At the r2SCAN+rVV10 level, CrInSe₃ in Pnma, orthorhombic shows an averaged In self-IFC of 155 N/m, an averaged Cr self-IFC of 155 N/m and an averaged Se self-IFC of 124 N/m.
According to r2SCAN+rVV10, a VNi₃(101) [I4/mmm]/NaMgAs(101) [P4/nmm] stack, lattice match 3 (remark: this method failed a lab check: work of separation) has a work per unit area to separate the interface into two free surfaces of 1.99 J/m².
According to r2SCAN, PtSnZr in P6₃mc, hexagonal has a volume-normalized absorption cross section of a small nanosphere in water (400–700 nm) of 9.2 μm²/μm³ and a volume-normalized absorption cross section of a small nanosphere in water (700–1350 nm) of 2.9 μm²/μm³.
At the r2SCAN+rVV10 level, Cl₆KNaTa in P3̄1c, trigonal shows a m_h (∥ ab) of 5.4 m_e and a hole mass parallel to the c-axis of 7.1 m_e.
According to r2SCAN, CoMnV₆ in Cmmm, orthorhombic ((010) plane strained biaxially by +1.5%) has a longest Co–neighbour distance in the first coordination sphere of 2.553 angstrom and an ε_⊥ (normal to the (010) plane) of -0.940 %.
According to r2SCAN, Hf₅N₆Ta in C2/m, monoclinic has a Wulff shape elongation of 1.01, a degree of flatness of the equilibrium particle shape of 1, a relative area of the most exposed facet family in the Wulff construction of 67 %, a weighted surface energy of the Wulff shape of 1.567 J/m² and a formation energy of a 5 nm nanoparticle of -1.571 eV/atom.
According to AM05, CoGaRuTa in P4̄3m, cubic has an electronic density of states near the Fermi level (within about 0.4 eV) of 0.569 states/eV per atom, a spin polarization around the Fermi energy of 8.34 % and a largest local spin magnetic moment μ_spin of 0.540 Bohr magnetons.
According to r2SCAN, C15 Pt₂Sr has a unit cell dimension a of 7.827 angstrom, a mass density of 13.23 g/cm^3 and a mean nearest-neighbour distance of 2.927 angstrom. When Pt2Sr (Fd-3m) is measured, a = 7.777 Å (powder) and the density is 13.65 g/cm³ (Cu2Mg type (C15)).